DFT results

| Compound | Symmetry | System | Method | Remark | Result | experiment |
|---|---|---|---|---|---|---|
| CsRb2PuBr6 | P21/c | - | r²SCAN+U | - | EFG Vzz (Cs) -4.06 ×10²¹ V/m²; cesium electric field gradient (EFG) asymmetry parameter 0.69; Cs quadrupolar coupling magnitude 0.337 MHz; highest zero-field quadrupole resonance frequency of the Cs nuclei 0.068 MHz; EFG Vzz (Rb) 2.47 ×10²¹ V/m²; rubidium electric field gradient (EFG) asymmetry parameter 0.49 | - |
| 2H-molybdenum ditelluride | - | point defect V_{Mo} | r²SCAN+rVV10 with HSE06 band edges | - | ε(+1/0) − Ev 0.27 eV; Ec − ε(+1/0) 0.92 eV; ε(0/−1) − Ev 0.71 eV; Ec − ε(0/−1) 0.47 eV; ε(−1/−2) − Ev 0.92 eV; Ec − ε(−1/−2) 0.27 eV | - |
| Ge2S3Se | - | nanosheet | TASK | - | conduction band minimum below the vacuum level 5.38 eV | - |
| Ba3Pb(SO4)4 | Pm | - | r2SCAN | - | G 20.8 GPa; Young modulus 55.8 GPa; Poisson's ratio (μ) 0.34; density 4.89 g/cm³; K 58.9 GPa; Ranganathan–Ostoja-Starzewski anisotropy index 1.1 | - |
| CuI (copper(I) iodide) | P-3m1 | nanosheet, 3 layers | rVV10 | - | energy of cleavage 0.34 J m-2 | - |
| Ta(110)–TiO2(101) (anatase type) interface | - | - | r²SCAN+rVV10 | this method failed a lab check: a work of adhesion's change between two substrates | work of separation 2.22 J m-2; work of adhesion (capped at twice the metal surface energy) 2.22 J m-2; θc 103 degrees | - |
| A15 W(111)/cubic Ge(111) | - | - | r²SCAN+rVV10 with HSE06 band edges | this method failed a lab check: a barrier's change between two metals on one substrate | n-type SBH 0.63 eV; p-type SBH 0.04 eV | W on Ge: Schottky barrier for electrons = 0.48 eV (300 K, n-type) |
| Si44Te37Ge19 glass | - | - | r²SCAN+rVV10 | a learned potential made the glass | density 4.236 g/cm³; Young modulus 39.446 GPa; CN_avg 3.250; average bond length 2.491 angstrom; formation energy per atom 0.104 eV/atom | - |
| Ba2Zn3 | Immm | migration of the zinc vacancy, path: the easiest that leads in all three directions | r²SCAN on a learned potential's paths | - | energy barrier for 3D migration 1.58 eV | - |
| spinel cadmium ferrite | - | - | r²SCAN+U and HSE06 | - | εs 16.3 | - |
| CdFe2I8 | C2/m | - | r²SCAN+U+rVV10 | - | average Bader volume of Cd 18.7 Å3; average Bader volume of Fe 14.1 Å3; average Bader volume of I 47.5 Å3 | - |
| Cu4Al3 | R-3 | - | r2SCAN | - | Cu 3d partial density of states at the Fermi level per eV per Cu atom 0.039; Al 3p partial density of states at the Fermi level per eV per Al atom 0.17 | - |
| Fr2RbLuF6 | Fm-3m | point defect Cl_{F}, 1 in 18 | HSE06 | - | mean shortest interatomic distance from the doping site 2.597 angstrom; relative change in mean atomic volume 4.702 % | - |
| SnO2 | P42/mnm | Zr migration by the interstitial mechanism, rutile, charge +4 | HSE06 | - | Em along [0 0 1] 1.28 eV | - |
| Cu2MgSnS4 (copper magnesium tin sulfide) | I-42m | n-type conduction | r²SCAN + SOC | The undoped crystal's own electrons and holes change the coefficient by 10 μV/K or more up to 10¹⁸ per cm³ at 900 K, and the second set's often at heavier doping and lower temperature too. Those values hang on the gap, and on giving electrons and holes the same relaxation time. r2SCAN usually makes a gap too narrow. HSE06 gives these bands a gap of 1.47 eV | Seebeck coefficient α for a doping density of 1e+18/cm³ at 600 K -368 μV K⁻¹; Seebeck coefficient α for a doping density of 1e+19/cm³ at 600 K -189 μV K⁻¹; Seebeck coefficient α for a doping density of 1e+20/cm³ at 600 K -73 μV K⁻¹ | - |
| C26H22Bi2Br6S4(-113) slab | P-1 | outermost layer Br (out of H4Br), subsurface H, H2S, 4 H (out of H4Br) and 2 C | r²SCAN+rVV10 | - | energy of filled surface states above the top of the valence band 0.44 eV; energy of the lowest unoccupied surface state below the CBM 0.21 eV; isotropic part of the surface stress tensor (positive for tension) 0.1 N/m | - |
| SnMo5O8 | P21/c | - | r²SCAN+U | - | average volume per atom 13.1 Å³/atom | - |
| Na2LiAlI4 | I4/mmm | - | HSE06 | - | calculated VBM–CBM gap 1.68 eV | - |
| LaPO4 (lanthanum phosphate) | Cmcm | at 300 K | r2SCAN | - | lattice contribution to the thermal conductivity parallel to a 7.0 W/(m K); phonon thermal conductivity along b 8.0 W/(m K); κL along c 7.3 W/(m K) | LaPO4 (P21/c): thermal conductivity = 3.61 W/(m K) (polycrystal, 298 K, from thermal diffusivity) |
| Cs5Y9CuAs3Se12 | P321 | - | r²SCAN+rVV10 | - | density 4.94 g/cm³; decomposition energy (negative if stable) 35 meV/atom; atomization energy per atom 4.86 eV/atom | - |
| Y5Ir2Sb | I4/mcm | - | r2SCAN | - | Sb 5p orbital occupancy per atom 3.9; Sb 5p-band center vs. EF (occupied states) -3.08 eV | - |
| Rh2TaIn | I4/mmm | - | r2SCAN | - | ε′(633 nm) 17; dielectric loss factor ε″ at 633 nm wavelength 20 | - |
| K3NaMo2O8 | P-3m1 | - | G0W0+BSE | - | binding energy Eb of the lowest-energy direct exciton 3.014 eV; EX (lowest bright state) 4.487 eV; n at 589 nm including e–h interaction 1.692 | - |
| In2Al2AsSb3 | P3m1 | - | r2SCAN | doubtful: the gap is so narrow that the bands may be crossed or inverted | calculated minimum vertical band gap 0.093 eV | - |
| CrVS4 | C2 | - | r²SCAN+rVV10 | - | width of the fully spin-polarized energy window below the VBM 0.16 eV; onset of opposite-spin states above the bottom of the conduction band 0.04 eV | - |
| YAuZn4 | F-43m | - | r2SCAN | - | average volume per atom 17.0 Å³/atom | - |
| FrYTe4 | P4/nbm | - | r²SCAN+rVV10 | - | energy above the convex hull 0.0 meV/atom; density 6.05 g/cm³; E_form (SOC) -1.103 eV/atom | - |
| Te3SeO8 | P-1 | - | HSE06 | - | calculated VBM–CBM gap 3.96 eV | - |
| Mn3FeTe6 | R3 | - | r2SCAN | - | absolute value of the spin moment μS at the Mn site (SOC included) 4.01 μB; absolute value of the spin moment μS at the Fe site (SOC included) 3.47 μB; absolute value of the spin moment μS at the Te site (SOC included) 0.17 μB; total ms (with SOC) 7.36 μB per formula unit | - |
| CdTh5Se4 | I4/m | - | r²SCAN+rVV10 | - | density 9.73 g/cm³; atomization energy per atom 5.76 eV/atom; total DOS at the Fermi energy 0.76 per eV per atom | - |
| CaBi2O6 | P-31m | -0.5% biaxial strain in the (0001) plane | r2SCAN | - | min. optical phonon freq. at Γ (imag. as negative) 73.94 1/cm | - |
| CH6LiN5O5 | P21/c | - | r²SCAN+rVV10 | - | energy above the convex hull 331 meV/atom; atomization energy per atom 4.05 eV/atom; density 1.71 g/cm³ | - |